First-principles data

Calculations on WSiC2 (P63mc, No. 186) with DFT (r2SCAN) yield a formation enthalpy of 0.3 eV atom⁻¹.
Calculations on CeMo2SbO9 (C2/c, No. 15) with r2SCAN+U yield a ∂Eg/∂p of -124 meV/GPa, a calculated hydrostatic deformation potential of the gap (dE_g/dlnV) of 5.31 eV, a calculated aV (lowest direct gap) of 5.26 eV, a d ln M/d ln V of -0.05 and a bulk modulus −V(∂P/∂V) of 42.8 GPa.
Calculations on Y2MgIr2 (Immm) with DFT (r2SCAN) yield a colour parameter L* of 74, a color coordinate a* of 2, a colour coordinate b* of 2 and a CIELAB chroma C* of 3.
With DFT (r2SCAN), we obtain for Li6H5F (C2/m, No. 12) an energy spacing of the two uppermost valence bands of 0.73 eV.
Calculations on a H interstitial in ordered InAs0.25P0.75 (P63mc, No. 186) with r2SCAN+rVV10, against HSE06's band edges yield a donor ionization energy of 0.22 eV, an acceptor CTL w.r.t. VBM of 0.98 eV, a depth of the deepest CTL from the closest band edge of 0.22 eV and a defect formation energy of interstitial hydrogen in the +1 charge state for EF at the top of the valence band of 1.01 eV.
With hybrid DFT (HSE06), we obtain for CsRb2Cu3As2 (R-3m, No. 166) a calculated bandgap of 2.0 eV.
Calculations on SrPtAs (P63/mmc) with DFT (r2SCAN) yield an average on-site force constant of Sr of 61 N/m, an average on-site force constant of Pt of 101 N/m and an average on-site force constant of As of 125 N/m.
With r2SCAN+SOC, we obtain for the (010) facet of TaPt5 (Cmmm, No. 65) (thickness t = 5.9 Å) an average DOS within approximately ±0.2 eV of the Fermi level of 0.567 states/eV per atom.
With r2SCAN+rVV10 and r2SCAN, we obtain for MoP2O8 (P21212, No. 18) an electron Fröhlich coupling constant of 6.27, a hole Fröhlich coupling constant of 9.65 and an average energy of the polar longitudinal-optic modes of 77 meV.
With DFT (r2SCAN), we obtain for Au4Si (Im-3m, No. 229) an electric field gradient Vzz at Si of 0.00 ×10²¹ V/m².
Calculations on Ca2NiRuO6 (C2/m, No. 12) with DFT (r2SCAN) yield a net magnetic moment μ of 0.0 μB/atom.
Calculations on In4AlAs3Sb2 (Imm2, No. 44) with r2SCAN+SOC (remark: doubtful: the gap is so narrow that the bands may be crossed or inverted) yield a calculated bandgap of 0.1 eV.
Calculations on Ru3Ag2NiAl2 (P4/mmm) with PET-OMat-S (machine-learned potential) (remark: without LO-TO splitting) yield a highest Γ-point phonon frequency of 337 cm-1.
Calculations on KNaGe2Cl6 (C2/c, No. 15) with hybrid DFT (HSE06) yield a calculated direct band gap of 4.58 eV and a calculated fundamental gap including spin–orbit effects of 4.57 eV.
With r2SCAN+U, we obtain for V3(PO4)4 (P21/c, No. 14) a single-crystal elastic constant C11 of 123 GPa, a single-crystal elastic constant C12 of 44.5 GPa, a single-crystal elastic constant C13 of 34.4 GPa, a single-crystal elastic constant C22 of 154 GPa, a single-crystal elastic constant C23 of 19.9 GPa and a single-crystal elastic constant C33 of 58.2 GPa.
Calculations on zinc monosulfide (ZnS) (P6222, No. 180) with HSE06+D3 yield a highest Γ-point phonon frequency without LO–TO splitting (HSE06) of 351 cm-1, a fraction of the total IR intensity in the strongest line (HSE06) of 50 %, an IR intensity of the strongest mode (HSE06) of 353 km/mol per formula unit, a summed intensity of all IR-active modes per unit volume with the HSE06 hybrid functional of 20.36 km/mol per Å³ and a frequency ω of the mode with the highest IR intensity at the HSE06 level of 278 cm-1. Experiment gives ZnS (F-43m) a highest zone-centre phonon of 276.9 cm⁻¹ (inelastic neutron scattering at room temperature).
With r2SCAN+rVV10, we obtain for KMnPaSe4 (P21/m) a size of the Mn NMR quadrupolar coupling CQ of 24.1 MHz and a highest ν_NQR(Mn) of 6.84 MHz.
With r2SCAN+rVV10, we obtain for cobalt(0001)/hafnium oxide (001) (tetragonal zirconia structure) (remark: this method failed a lab check: a work of adhesion's change between two substrates) a separation work of 1.32 J/m², a work of adhesion (lesser of the work of separation and twice the metal surface energy) of 1.32 J/m² and a θc of 119 deg.
With HSE06+SOC, we obtain for electrons in La2Ru3Ge5 (Ibam) a Seebeck coefficient at 600 K and a carrier concentration of 1e+18 cm⁻³ of 9 μV/K, a Seebeck coefficient at 600 K and a carrier concentration of 1e+19 cm⁻³ of 8 μV/K, a Seebeck coefficient at 600 K and a carrier concentration of 1e+20 cm⁻³ of -1 μV/K and a Seebeck coefficient at 600 K and a carrier concentration of 1e+21 cm⁻³ of -30 μV/K.
With DFT (r2SCAN), we obtain for the (101) facet of LaNiRuSi2 (I-4m2, No. 119) (top layer Si, then Ru and, on the other side, top layer Si, then Ni) an avg. surface energy γs of 1.68 J/m² and an average of the principal surface stresses (mean of both faces, tension positive) of 2.1 N/m.
Calculations on Nb2Mn5AlB2 (P4/mbm, No. 127) with DFT (r2SCAN) yield a plasma energy ħω_p of 2.72 eV, a root-mean-square Fermi velocity of 3.01 ×10⁵ m/s, a resistivity–mean free path product (ρλ) of 24.3 ×10⁻¹⁶ Ω m², an ωp,min of 1.87 eV, a maximum plasma frequency of 3.89 eV and a ρ0λ along the best axis of 13.3 ×10⁻¹⁶ Ω m².
With DFT (r2SCAN), we obtain for the (001) facet of LiCuZnTe2 (Cm, No. 8) an E_surf of 0.2 J/m².
With HSE06+SOC, we obtain for BaSr2As4 (Fdd2, No. 43) a conductivity-to-relaxation-time ratio (undoped, a direction, 600 K) of 0.00041 ×10¹⁸ per Ω m s, a conductivity-to-relaxation-time ratio (undoped, a direction, 900 K) of 0.024 ×10¹⁸ per Ω m s, an intrinsic electrical conductivity in the b direction divided by the relaxation time at 600 K of 7.3e-05 ×10¹⁸ per Ω m s, an intrinsic electrical conductivity in the b direction divided by the relaxation time at 900 K of 0.0049 ×10¹⁸ per Ω m s, a σc/τ (undoped, 600 K) of 0.00012 ×10¹⁸ per Ω m s and a σc/τ (undoped, 900 K) of 0.0083 ×10¹⁸ per Ω m s.
With DFT (r2SCAN), we obtain for a Co interstitial in Fe7Ni3 (C2/m, No. 12) a change in total magnetic moment of the cell on adding one Co atom of 1.84 μB.
With r2SCAN+rVV10, we obtain for InPuSn2Br8 (P2/m, No. 10) a distance to the convex hull of 73 meV/atom, a cohesive energy of 3.21 eV atom⁻¹, a mass density of 4.79 g/cm3 and a formation enthalpy with spin-orbit coupling of -1.100 eV atom⁻¹.
With r2SCAN+rVV10 with HSE06 band edges, we obtain for the InSiTe3(0001)/RbLuS2(0001) heterojunction a valence band discontinuity ΔEv (positive if higher in InSiTe3) of -0.560 eV and a conduction band discontinuity ΔEc (positive if higher in InSiTe3) of -2.92 eV.
With hybrid DFT (HSE06), we obtain for KNiIrCl6 (P312) a calculated direct band gap of 3.67 eV and a calculated fundamental gap including spin–orbit effects of 3.40 eV.
Calculations on the (110) surface of InTaO3 (C2/m) (12.5 Å film) with DFT-LDA yield a CBM depth below vacuum of 4.1 eV.
With DFT (r2SCAN), we obtain for K2Li4LaAcAs4 (C2/m, No. 12) (+0.5% equibiaxial strain in (001)) a low-frequency dielectric constant of 18.
With optB86b-vdW, we obtain for ordered In0.5Al0.5Te (Cm, No. 8) (+3% axial strain in the [100] direction) a calculated minimum direct band gap of 0.617 eV.
Calculations on C2H8ClN5O (P-1, No. 2) with r2SCAN+rVV10 yield a single-crystal elastic constant C45 of 0.9 GPa, a single-crystal elastic constant C46 of 0.3 GPa and a single-crystal elastic constant C56 of 1.4 GPa.
Calculations on FrCuS3 (C2/c) with r2SCAN+rVV10 yield an electron density-of-states effective mass of 2.5 m_0, an effective density of states at the conduction band edge at room temperature of 1e+20 cm^-3, an energy distance from the lowest conduction band to the next of 0.18 eV, a mh of 1.2 m_0, a mh* (DOS) of 2.4 m_0 and a valence band effective density of states Nv at room temperature of 9.4e+19 cm^-3.